Task: estimate the r²SCAN+D3(BJ) result for Al4P2AsSb (space group R3m) (-1.5% biaxial strain in the (0001) plane).
Answer: volume 22.3 Å³/atom

Task: estimate the DFT (PBEsol) result for In$_{5}$Ga$_{2}$N$_{3}$As$_{4}$ (space group R3m).
Answer: volume 20.9 Å³/atom

Q: What does r2SCAN meta-GGA give for TiNbCo (space group Cmcm)?
A: The volume is 15.2 Å³/atom.

Task: estimate the r²SCAN+rVV10 result for K$_{2}$BaSbH (space group P4/mmm).
Answer: volume 30.6 Å³/atom

Q: What does r2SCAN meta-GGA give for Sc4CoNi2Au (space group R-3m)?
A: The volume is 16.7 Å³/atom.

Task: estimate the r2SCAN meta-GGA result for IrPt$_{2}$Al$_{2}$ (space group P$\bar{3}$m1) (at 20 GPa).
Answer: volume 13.9 Å³/atom

Q: What does r²SCAN+rVV10 give for SnAs$_{2}$S$_{6}$ (space group R3)?
A: The volume is 24.1 Å³/atom.

Q: What does r²SCAN+rVV10 give for BeSnSb$_{2}$ (space group I$\bar{4}$2d)?
A: The volume is 27.8 Å³/atom.

Task: estimate the r2SCAN meta-GGA result for SrMg$_{4}$ZnIn$_{2}$ (space group R$\bar{3}$m).
Answer: volume 24.5 Å³/atom

Q: What does PET-MAD-S 1.6 (machine-learned potential) give for PtGeS (space group Pca2$_{1}$)?
A: The volume is 17.2 Å³/atom.

Task: estimate the DFT (PBEsol) result for Pt2Ni (space group C2/m).
Answer: volume 13.6 Å³/atom

Task: estimate the r2SCAN meta-GGA result for Cu$_{2}$NiGeSe$_{4}$ (space group C2).
Answer: volume 21.0 Å³/atom

Task: estimate the r2SCAN meta-GGA result for RbMgPO$_{4}$ (space group Pnma).
Answer: volume 16.5 Å³/atom

Q: What does r2SCAN meta-GGA give for NiAl$_{2}$Se (space group R$\bar{3}$m)?
A: The volume is 18.0 Å³/atom.

Task: estimate the rVV10 result for C$_{2}$H$_{6}$Zn (space group P2$_{1}$/c).
Answer: volume 9.6 Å³/atom
In the lab, C2H6Zn (P21/c) shows a volume of 10.61 Å³/atom (150 K, diffraction).

Q: What does r²SCAN+rVV10 give for C$_{17}$H$_{11}$NdO$_{11}$ (space group P$\bar{1}$)?
A: The volume is 9.8 Å³/atom.

Q: What does r2SCAN meta-GGA give for a random alloy of ScMn0.5Ag0.5Ge (space group P-62m)?
A: The volume is 17.9 Å³/atom.

Q: What does r2SCAN meta-GGA give for SrCuP (space group P6$_{3}$/mmc)?
A: The volume is 20.7 Å³/atom.

Task: estimate the r²SCAN+rVV10 result for Hf$_{2}$TeSe$_{3}$ (space group P$\bar{3}$m1).
Answer: volume 26.9 Å³/atom

Task: estimate the rVV10 result for ScInS$_{3}$ (space group P2$_{1}$/m).
Answer: volume 25.1 Å³/atom

Q: What does r2SCAN meta-GGA give for KCaI$_{2}$Br (space group P1) ((001)-plane biaxial strain: +3%)?
A: The volume is 43.4 Å³/atom.

Q: What does DFT (PBEsol) give for Pu$_{5}$Si$_{3}$ (space group I4/mcm)?
A: The volume is 21.1 Å³/atom.
When it is measured, the volume is 22.16 Å³/atom (diffraction).

Q: What does r2SCAN meta-GGA give for ZrTi$_{2}$Co (space group P4/mmm)?
A: The volume is 16.6 Å³/atom.

Q: What does r²SCAN+rVV10 give for Ba$_{4}$TaAs$_{4}$ (space group P4$_{2}$/nmc)?
A: The volume is 34.2 Å³/atom.